First-principles data

When Zn3CdBi2P2N8 (space group P1, No. 1) is calculated with GGA-PBEsol, the Hill-averaged shear modulus GH is 58.09 GPa, the VRH Young's modulus is 153.2 GPa, the ν (Hill average) is 0.319, the speed of sound (longitudinal, polycrystalline) is 5.442 km s⁻¹ and the S-wave velocity of the polycrystalline material is 2.807 km s⁻¹.
We ran r2SCAN+D3(BJ) on COS (space group R3m, No. 160) and found that its Hill-averaged shear modulus GH is 3.98 GPa, its VRH Young's modulus is 10.01 GPa, its elastic constant C11 is 10.98 GPa, its elastic constant C12 is 4.66 GPa and its elastic constant C13 is 0.79 GPa.
We ran GGA-PBEsol on CuAu-type CuInSe2 and found that its Hill-averaged shear modulus GH is 22.53 GPa, its VRH Young's modulus is 60.45 GPa, its elastic constant C11 is 101.3 GPa, its elastic constant C12 is 35.71 GPa, its elastic constant C13 is 54.16 GPa and its elastic constant C33 is 81.34 GPa. As measured, CuInSe2 (I-42d) has a shear modulus of 21.81 GPa (polycrystal, 295 K, from pulse-echo speeds of sound). As measured, CuInSe2 (chalcopyrite, I-42d) has a Young's modulus of 68.8 GPa (ultrasound).
When Li2GeO3 (space group Cc, No. 9) is calculated with GGA-PBEsol, the Hill-averaged shear modulus GH is 38.27 GPa, the VRH Young's modulus is 97.26 GPa, the ν (Hill average) is 0.271, the speed of sound (longitudinal, polycrystalline) is 5.886 km s⁻¹ and the S-wave velocity of the polycrystalline material is 3.301 km s⁻¹.